{"formula": "AgScSi2O6", "sg": "C2/c", "xc": "r²SCAN", "modulus of rigidity [GPa]": 57.1, "elastic modulus (E) [GPa]": 148, "Poisson ratio": 0.30, "theoretical density [g/cm3]": 4.33, "bulk modulus −V(∂P/∂V) [GPa]": 121, "universal elastic anisotropy index": 0.54}
{"formula": "clinopyroxene CaZnGe2O6", "case": "nitrogen substituting for oxygen (NO), on the 8f position with (x, y, z) = (0.14, 0.03, 0.02)", "xc": "r2SCAN with HSE06 band edges", "(2+/3+) CTL below the CBM [eV]": 4.15, "(-/0) CTL above the VBM [eV]": 1.77, "(-/0) CTL below the CBM [eV]": 2.73}
{"formula": "CaNi2Cu3", "sg": "P6/mmm", "xc": "r²SCAN", "absorption cross section per unit volume of a small sphere in water from 400 to 700 nm [μm²/μm³]": 17, "absorption cross section per unit volume of a small sphere in water from 700 to 1350 nm [μm²/μm³]": 6.1}
{"formula": "La3MnFeS7", "sg": "P63", "xc": "r²SCAN", "electron density-of-states effective mass [m0]": 22, "electron effective density of states (Nc) at room temperature [cm^-3]": 2.6e+21, "energy difference from the first conduction band to the next with the same spin [eV]": 0.00, "m_h* [m0]": 6.2, "valence band DOS mass [m0]": 9.4, "valence-band effective DOS at room temperature [cm^-3]": 7.2e+20}
{"formula": "CsO2Cl", "sg": "C2/c", "xc": "GAM", "orientationally averaged effective hole mass (harmonic average) [m0]": 3.397}
{"formula": "La6Al2SiS14", "sg": "P3", "case": "electrons", "xc": "HSE06 with spin–orbit coupling", "Seebeck coefficient at room temperature and a carrier concentration of 1e+18 cm⁻³ [μV K⁻¹]": -520, "Seebeck coefficient at room temperature and a carrier concentration of 1e+19 cm⁻³ [μV K⁻¹]": -324, "Seebeck coefficient at room temperature and a carrier concentration of 1e+20 cm⁻³ [μV K⁻¹]": -145, "Seebeck coefficient at room temperature and a carrier concentration of 1e+21 cm⁻³ [μV K⁻¹]": -21}
{"formula": "Ir6Al2B", "sg": "Fm-3m", "xc": "HSE", "computed band gap [eV]": 0.0}
{"formula": "SrRhSi2", "sg": "R-3m", "xc": "r²SCAN", "unscreened free-carrier plasma energy ħω_p [eV]": 4.65, "lowest of the three principal unscreened plasma energies [eV]": 2.67, "lowest plasmon energy ħω_pl [eV]": 15.07, "LSPR quality factor −ε′/ε″ (λ = 633 nm)": 0.20, "solar absorptance α_s (opaque) [%]": 47, "VLT (10 nm film) [%]": 51}
{"formula": "Ca3EuI8", "sg": "R-3m", "xc": "r2SCAN+rVV10", "magnitude of the Eu spin magnetic moment with spin-orbit coupling [μB]": 6.90, "total spin magnetic moment with spin-orbit coupling [μB per formula unit]": 6.98}
{"formula": "Fr2Pt3Te4", "sg": "Fmmm", "xc": "r2SCAN+rVV10", "hole effective mass along the b axis [m0]": 0.49, "effective mass of holes in the c direction [m0]": 1.6, "m_h* (∥ a) [m0]": 1.7}
{"formula": "MnPt14Cu", "sg": "P4/mmm", "xc": "r²SCAN", "total DOS at the Fermi energy calculated with SOC [per eV per atom]": 1.08, "spin-orbit-corrected cohesive energy E_coh [eV per atom]": 5.11}
{"formula": "calcium ferrite-type CaAl2O4", "xc": "rigid-ion Morse (force field)", "V/N [Å3/atom]": 9, "experiment": "CaAl2O4 (P21/c): volume 12.73 Å³/atom (diffraction)"}
{"formula": "AlGaN2(010) (Pmc21) [wurtzite (10-10)] deposited on GaN(10-10) (P63mc)", "xc": "r2SCAN+rVV10", "work of separation W_sep [J m-2]": 4.11, "closest atomic contact across the interface [Å]": 1.94, "interfacial dipole [eV]": -0.120}
{"formula": "NbRh", "sg": "Pmma", "case": "(001) surface, ending in Nb over 2 Rh", "xc": "r²SCAN", "isotropic part of the surface stress tensor (positive for tension) [N/m]": 2.0}
{"formula": "W3Ni", "sg": "P21/m", "xc": "r²SCAN", "V/N [Å3/atom]": 15}
{"formula": "Ti4C2As", "sg": "Cmcm", "xc": "r²SCAN", "heat of formation [eV per atom]": -1.0}